| Crystal | Symmetry | Method | F ion's valence in the Hubbard-I limit | Energy to bring an electron from the filled bands into the f shell, in the Hubbard-I limit [eV] |
|---|---|---|---|---|
| Cs2NaEuBr6 | Fm-3m | the Hubbard-I limit (on PBEsol, with multiplets scaled to measurement) | 3 | 1.6 |
| La13Sm3Mg4Cu4 | R3m | the Hubbard-I limit (on PBEsol, with multiplets scaled to measurement) | 3 | 0.5 |